DFT results

crystal  symmetry  system  observed  functional  remark  result
Bi4In4Ba3  No. 71  -  -  HSE06 with spin-orbit coupling  -  calculated bandgap energy 0.00 eV
NbTiInO6  No. 163  -  -  r²SCAN  -  stiffness coefficient c11 355 GPa; stiffness coefficient c12 160 GPa; stiffness coefficient c13 118 GPa; stiffness coefficient c33 217 GPa; stiffness coefficient c44 79.8 GPa; stiffness coefficient c15 4.9 GPa
IrRb4F10  No. 87  -  -  r²SCAN  -  ΔHf -2.27 eV/atom
zircon-type hafnium silicate  -  Al replacing Si next to La replacing Hf  -  r²SCAN  Al_Si–La_Hf can rearrange into a lower defect  association energy ((Al(Si)-La(Hf))⁻ formed from Al(Si)⁰ + La(Hf)⁻, > 0 is attractive) -0.03 eV
UFe2Rb2S4  No. 12  -  -  HSE  -  calculated Eg (one spin channel) 2.70 eV
ZnHg2Se3  No. 9  conduction-band electrons  -  HSE06+SOC  -  absolute Seebeck coefficient S(T = 300 K) at doping level N = 1e+18 cm⁻³ -135 uV/K; absolute Seebeck coefficient S(T = 300 K) at doping level N = 1e+19 cm⁻³ -44 uV/K
CoFe4  No. 12  -  -  r²SCAN  -  CIELAB lightness 78; CIELAB a* 2; b* 3; CIE 1976 a,b chroma 3
Ga2MgSiAs4  No. 121  -  -  HSE06+SOC  -  intrinsic electrical conductivity divided by the relaxation time at 900 K 0.00046 ×10¹⁸ per Ω m s
BaIn  Cmcm  electrons  -  HSE06+SOC  -  absolute Seebeck coefficient S(T = 600 K) at doping level N = 1e+18 cm⁻³ -2 uV/K; absolute Seebeck coefficient S(T = 600 K) at doping level N = 1e+19 cm⁻³ -2 uV/K; absolute Seebeck coefficient S(T = 600 K) at doping level N = 1e+20 cm⁻³ -4 uV/K; absolute Seebeck coefficient S(T = 600 K) at doping level N = 1e+21 cm⁻³ -24 uV/K
CoFeB2  No. 26  -  -  r²SCAN  -  incompressibility 278 GPa
Bi5V3O15  P1  double counting: following, kelvin: 600, wavelength: 633  -  r2SCAN+DMFT at 600 K with no U on the anions  -  PM-phase bandgap Eg in the DMFT calculation of optical spectra 2.8 eV; DMFT absorption coefficient at 633 nm 0.0 per μm
Ra3SeO6  No. 148  -  -  r2SCAN+SOC  -  valence-band spin-splitting energy 0.00 meV; coefficient α of the SOC-induced valence-band spin splitting 0.00 eV Å; spin splitting ΔCB 0.00 meV; spin-splitting coefficient αCB 0.00 eV Å
Cd3BeS4  I-42m  In on Cd's site, site 4d at 0 0.5 0.25, in the growth that favours it most  -  r2SCAN with HSE06 band edges  further charges may be stable  defect formation energy at the valence band maximum (q = +1) -1.76 eV; defect formation energy at the valence band maximum (q = -1) 4.00 eV
Y3RhIrPtZn3  P-6  -  -  r²SCAN  -  mean Y Bader volume 14.8 Å³; mean Rh Bader volume 22.6 Å³; mean Ir Bader volume 27.8 Å³; mean Pt Bader volume 28.1 Å³; mean Zn Bader volume 16.2 Å³
Zn2PdZr  No. 59  -  -  r²SCAN  metallic, and in good metals electrons carry most of the heat  B/G 3.07; speed of sound (longitudinal) 4.57 km s⁻¹; transverse acoustic velocity 2.18 km s⁻¹; Debye sound velocity vD 2.45 km s⁻¹; Debye temperature θD 290 K; lower limit of lattice thermal conductivity 0.79 W/m·K
dititanium carbide  No. 63  -  -  GGA-PBEsol  -  average volume per atom 12.8 Å3/atom
Pd8MgY3  No. 160  -  -  r²SCAN  -  density of states at the Fermi level 0.36 per eV per atom
Ga2CuMg2  No. 12  -  -  r²SCAN  -  hyperbolic spectral bandwidth Δ(ħω) 0.00 eV; interband ε2 averaged over 800–2500 nm 40
Ag4MgSb2  No. 166  -  -  r²SCAN  -  Drude plasma frequency 3.37 eV; rms Fermi velocity ⟨v_F²⟩^(1/2) 6.66 ×10⁵ m/s; resistivity–mean free path product (ρλ) 32.1 ×10⁻¹⁶ Ω m²; minimum plasma frequency 3.05 eV; largest intraband plasma frequency 3.93 eV; resistivity–mean free path product along the best axis 28.0 ×10⁻¹⁶ Ω m²
TcFrO4  No. 141  -  -  r²SCAN  -  ΔHf -1.83 eV/atom
HgCdMg2Se4  No. 82  -  -  HISS+SOC  -  conduction-band effective mass 0.17 m_e
CuAu-ordered GaAs0.5P0.5  -  -  GaAs0.5P0.5 (alloy, F-43m): band gap 2.0 eV (300 K)  HSE  -  calculated bandgap energy 1.90 eV
CaIr4B4  P42/nmc  193Ir Mössbauer spectrum  -  r²SCAN  -  δIS (Ir, rel. to Ir metal) -0.27 mm/s
Fe2ZrAl  Fm-3m  -  -  r²SCAN  -  Drude plasma frequency 3.01 eV; rms Fermi velocity ⟨v_F²⟩^(1/2) 2.26 ×10⁵ m/s; resistivity–mean free path product (ρλ) 13.1 ×10⁻¹⁶ Ω m²
AgSr2  No. 12  (001) surface plane, 15.0 Å film  -  BEEF-vdW  doubtful: it includes the strain energy of another functional's geometry  surface energy γ 0.48 J m⁻²
PaCs4Se4  No. 121  -  -  r2SCAN+rVV10  -  magnetic moment per atom 0.11 μ_B/atom
PdNi2Mo  No. 47  -  -  r²SCAN  -  Drude plasma frequency 5.39 eV; rms Fermi velocity ⟨v_F²⟩^(1/2) 4.16 ×10⁵ m/s; resistivity–mean free path product (ρλ) 7.77 ×10⁻¹⁶ Ω m²; minimum plasma frequency 4.35 eV; largest intraband plasma frequency 5.99 eV; resistivity–mean free path product along the best axis 6.63 ×10⁻¹⁶ Ω m²
Al4Ga7AgTi4  No. 47  (001) surface plane, another cut  -  r²SCAN  -  surface energy γ 1.47 J m⁻²
AlCa2GeP  No. 11  -  -  r²SCAN  -  stiffness coefficient c44 32.2 GPa; stiffness coefficient c55 35.3 GPa; stiffness coefficient c66 33.0 GPa; stiffness coefficient c15 5.8 GPa; stiffness coefficient c25 -0.3 GPa; stiffness coefficient c35 -8.5 GPa
B2 MnNi  -  Cu replacing Ni, 1 in 16  -  r²SCAN  -  DOS within ~0.4 eV of EF 0.455 states/eV per atom; electron spin polarization in an energy window around EF -31.27 %; net spin magnetization integrated over the cell 75.04 Bohr magnetons; largest atomic spin magnetic moment 3.846 Bohr magnetons
MoRbCsS4  No. 11  -  -  r2SCAN+rVV10  -  effective mass of holes in the b direction 0.84 m_e; hole eff. mass (2° from a) 1.4 m_e
BPSe4  No. 82  -  -  HSE06+SOC  -  S (undoped, τ ∝ 1/DOS, 900 K) 598 uV/K